First-principles data

HSE06 hybrid DFT predicts that BN8ScY6 (P2/m) has a theoretical band gap of 1.3 eV.

r2SCAN meta-GGA gives SrAg2GeS4 (I222) a nearest neighbours (Ge–S) of 2.22 Å, a nearest neighbours (Ag–S) of 2.50 Å and a nearest neighbours (Sr–S) of 3.16 Å.

r2SCAN+rVV10 shifted to the HSE06 gap gives C2Er7I12N (P-1) a refractive index at long wavelengths of 2.27, an electronic permittivity of 5.17, a refractive index at 589 nm of 2.43, a birefringence at long wavelengths of 0.069, a birefringence at 589 nm of 0.111 and an onset of direct absorption at 1 per μm of 3.00 eV.

r2SCAN meta-GGA predicts that O on C's site next to S on C's site in 4H-SiC (P63mc) has a binding energy (positive if they attract) (O_C(0) + S_C(+2) → O_C–S_C(+2)) of 1.14 eV, a binding energy (positive if they attract) (O_C(0) + S_C(+1) → O_C–S_C(+1)) of 0.98 eV and a binding energy (positive if they attract) (O_C(0) + S_C(0) → O_C–S_C(0)) of 0.86 eV.

r2SCAN meta-GGA predicts that a (311)-oriented surface of rock-salt LaO (Fm-3m) has a work function of 2.4 eV.

r2SCAN meta-GGA predicts that F6GaPa (Fm-3m) has an energy of formation of -3.4 eV per atom.

r2SCAN and r2SCAN+rVV10 gives Al5Sb3Se3 (Pmm2) an electronic permittivity of 7.40, an ionic permittivity of 2.32, a refractive index of 2.72, a birefringence of 0.082, a reflectance below the gap of 0.214 and an electronic polarisability of 50.0 Å³ per formula unit.

perturbation theory (r2SCAN) predicts that ordered Sn0.5Ge0.5Te (R3m) has an electronic permittivity, as AMSET was given it of 38.8.

GGA-PBEsol predicts that AlS2Sn (I4/mcm) has a volume of 23 Å³ per atom.

HSE06 hybrid DFT predicts that C11H16Cl2N2OPdS (P-1) has a theoretical least direct gap of 3.55 eV and a theoretical band gap with spin-orbit coupling of 3.50 eV.

r2SCAN+rVV10 with HSE06 band edges gives Pnma Li3PO4(100) on Pnma Mg2SiO4(100) a valence offset (film less substrate) of -0.991 eV and a conduction offset (film less substrate) of 0.191 eV.

GGA-PBEsol predicts that HfInNiRh (F-43m) (at the lattice parameters of HfRuRhIn) has a density of states within about 0.2 eV of the Fermi level of 0.682 states/eV per atom, a mean Fermi velocity of 4.161 10⁵ m/s, a largest spin moment on one atom of 0.000 μB, a Drude plasma energy (mean over directions) of 4.600 eV and a resistivity times mean free path, ρλ (mean over directions) of 10.58 10⁻¹⁶ Ω m².

r2SCAN meta-GGA gives Li4Sr3Ge2N6 (C2/m) (at 300 K) a lattice thermal conductivity within one 100 nm grain (a) of 2.2 W/(m K), a lattice thermal conductivity within one 100 nm grain (b) of 1.7 W/(m K) and a lattice thermal conductivity within one 100 nm grain (c) of 2.1 W/(m K).

r2SCAN meta-GGA predicts that CuGe2Mg3Y3 (P-62m) has a permittivity at 633 nm (ε1) of 7.3 and a permittivity at 633 nm (ε2) of 25.

r2SCAN meta-GGA gives ordered Cd0.6Mg0.4S (I-4m2) a density of 3.738 g/cm³, a mean distance to the nearest neighbour of 2.490 Å, a lattice constant a of 4.102 Å, a lattice constant c of 28.84 Å and a mean distance from the Mg site to its 4 nearest neighbours of 2.456 Å.

r2SCAN meta-GGA predicts that AgCu7 (C2/m) has a states at the Fermi level per eV per atom of its element (Cu 3d) of 0.095 and a states at the Fermi level per eV per atom of its element (Ag 4d) of 0.050.

r2SCAN+rVV10 predicts that C12H12BiCl3N2 (P-1) has an electrons per atom (filled shells, Bi 6s) of 2.0, a band centre from the valence band top (filled shells, Bi 6s) of -8.63 eV, an electrons per atom (filled shells, Bi 6p) of 1.5, a band centre from the valence band top (filled shells, Bi 6p) of -3.07 eV, an electrons per atom (filled shells, Cl 3p) of 5.5 and a band centre from the valence band top (filled shells, Cl 3p) of -1.57 eV.

r2SCAN meta-GGA predicts that 193Ir Mössbauer spectroscopy of In3Ir2 (P-3m1) has an isomer shift against Ir metal (Ir) of -0.92 mm/s.

HSE06 hybrid DFT gives Nb3TiB2Sn2 (P3m1) a theoretical band gap of 0.0 eV.

r2SCAN, with independent particles gives Al4C5Hf2 (R-3m) a film's extinction coefficient k at 248 nm of 1.39 and a film's refractive index n at 248 nm of 3.06.

r2SCAN meta-GGA predicts that Fe3Sn (Pmmn) has a states at the Fermi level of 0.49 per eV per atom.

r2SCAN+rVV10 gives GaLa4SeTe2 (P2/m) a bulk modulus of 59 GPa.

r2SCAN meta-GGA gives Fr3Rb2AtO6 (C2/m) a nearest neighbours (At–O) of 2.02 Å, a nearest neighbours (Rb–O) of 2.90 Å and a nearest neighbours (Fr–O) of 2.98 Å.

r2SCAN+rVV10 gives Rh(001) on Ti-ended PbTiO3(100) (tetragonal perovskite structure) (remark: this method failed a lab check: a work of adhesion's change between two substrates) a work of separation of 1.86 J/m², a work of adhesion (at most twice the metal's surface energy) of 1.86 J/m² and a contact angle of 113 degrees.

r2SCAN meta-GGA predicts that AgCuIn2Te4 (I-4) (under 4 GPa) has a lowest optical phonon at the zone centre (negative if imaginary) of 30.27 cm⁻¹.

r2SCAN+rVV10 with HSE06 band edges gives Y2SiO5(10-1) with a BaAg2(011) overlayer (remark: this method failed a lab check: a barrier's change between two metals on one substrate) an electron barrier of 1.67 eV and a hole barrier of 4.89 eV.

r2SCAN meta-GGA gives CuO3Ta (C2/m) (temp. 600 K) a frequency below which heat is carried (50%) of 35 cm-1 and a frequency below which heat is carried (90%) of 218 cm-1.

r2SCAN meta-GGA gives B4Ni5Pr2 (C2/m) a reflectance (450 nm) of 46 %, a reflectance (550 nm) of 47 %, a reflectance (633 nm) of 52 % and a reflectance (650 nm) of 53 %.

r2SCAN meta-GGA gives Cu3(PO4)2 (P-3m1) a site moments (Cu) of 0.67 μB. In experiments on Cu3(PO4)2 (P-1), the ordered moment is 0.68 μB (for Cu).

r2SCAN+rVV10 gives P-3m1 Ge2Sb2Te5(0001) on Fm-3m Cs2GeF6(111) a work of separation of 0.17 J/m², a shortest distance across of 3.62 Å and an interface dipole of 0.38 eV.

AM05 gives Va_In^0 (site 8 of 8) in As2In8P3Sb3 (Cm) (simulation box of 48 atoms) (remark: doubtful) a net spin moment of the cell of 0.002 μB and a largest spin moment on one atom of 0.000 μB.

MACE-MPA-0 (machine-learned potential) predicts that B3V2 (Cmcm) (+2% biaxial strain in (001), no Poisson relaxation) has a lowest optical phonon at the zone centre (negative if imaginary) of 151.5 cm⁻¹.